Computed values

PET-MAD-S 1.6 (machine-learned potential) gives MoNb6Pd in I4/mmm, No. 139 a lowest optical phonon at the zone centre (negative if imaginary) of 116.0 cm⁻¹.
r2SCAN+rVV10 with HSE06 band edges gives a Bi monovacancy in Bi3GaS6 in Cmc21, No. 36 (on the 8b lattice site at 0.19, 0.4, 0.07) (remark: further charges may be stable) a transition level above valence band (+3/+1) of 0.71 eV, a transition level below conduction band (+3/+1) of 1.43 eV, a transition level above valence band (+1/-3) of 1.15 eV and a transition level below conduction band (+1/-3) of 0.99 eV.
r2SCAN predicts that NbMnNi in Imma has a field gradient Vzz (Nb) of 2.03 ×10²¹ V/m², a field gradient's asymmetry (Nb) of 0.30, a quadrupole coupling size (Nb) of 15.7 MHz, a highest NQR line (Nb) of 2.60 MHz, a field gradient Vzz (Mn) of -0.93 ×10²¹ V/m² and a field gradient's asymmetry (Mn) of 0.65.
r2SCAN gives the (100) surface of half-Heusler ScPdSb in F-43m a work function of 3.7 eV.
r2SCAN predicts that MnNi3 in Cmmm has a states at the Fermi level of 0.68 per eV per atom.
r2SCAN gives Mg6InSn in P4/mmm an electrons per atom (filled shells, In 5s) of 1.7, a band centre from the Fermi level (filled shells, In 5s) of -5.63 eV, an electrons per atom (filled shells, In 5p) of 3.6, a band centre from the Fermi level (filled shells, In 5p) of -2.47 eV, an electrons per atom (filled shells, Sn 5s) of 1.8 and a band centre from the Fermi level (filled shells, Sn 5s) of -7.49 eV.
r2SCAN+rVV10 predicts that Pd(NH3)4Cl2·4NH3 in P21/c, No. 14 has a field gradient Vzz (Cl) of -0.86 ×10²¹ V/m², a field gradient's asymmetry (Cl) of 0.59, a quadrupole coupling size (Cl) of 1.70 MHz and a highest NQR line (Cl) of 0.896 MHz.
r2SCAN predicts that CaNi6B4 in P-3m1, No. 164 has an absorption of a small sphere in water (400 to 700 nm) of 20 μm²/μm³ and an absorption of a small sphere in water (700 to 1350 nm) of 7.0 μm²/μm³.
r2SCAN+U predicts that BiMnO4 in P2/c, No. 13 has an energy above hull of 100 meV/atom, a density of 7.10 g/cm³ and a formation energy with spin-orbit coupling of -1.365 eV/atom.
PBEsol gives Pd7In in I4/mmm a lowest optical phonon at the zone centre (negative if imaginary) of 99.98 cm⁻¹.
HSE06 predicts that La2MnIr3As4 in P-4m2, No. 115 (remark: doubtful: it includes the strain energy of another functional's geometry) has a formation energy of -1.0 eV per atom.
GW (G₀W₀@r2SCAN) gives Ba2ZrTiO6 in P4/mmm, No. 123 a calculated smallest direct gap of 3.615 eV and a median energy of the optical transitions of 9.440 eV.
r2SCAN+rVV10 gives Ca2LaAgTe4 in P2/m, No. 10 a shear modulus of 21.3 GPa, a Young's modulus of 55.2 GPa, a Poisson ratio of 0.30, a density of 5.46 g/cm³, a hydrostatic bulk modulus of 45.5 GPa and a universal anisotropy index of 0.55.
r2SCAN gives NdMoO4Br in P-1, No. 2 an elastic constant (C45) of -0.6 GPa, an elastic constant (C46) of 0.7 GPa and an elastic constant (C56) of 1.4 GPa.
HSE12s predicts that ε-InSe (uniaxial [11-20] strain of +2.4%) has a calculated smallest direct gap of 1.076 eV. Experimentally, unstrained InSe (P-6m2) has a band gap of 1.31 eV (4 K, near-band-edge photoluminescence peak).
HSE06 predicts that C substituting for Y in cubic Y2O3 (Wyckoff position 24d at (0.28, 0, 0.25)) has a transition level above valence band (+1/-1) of 3.68 eV, a transition level below conduction band (+1/-1) of 1.98 eV, a transition level above valence band (-1/-2) of 5.18 eV, a transition level below conduction band (-1/-2) of 0.47 eV, a transition level above valence band (-2/-3) of 5.20 eV and a transition level below conduction band (-2/-3) of 0.45 eV.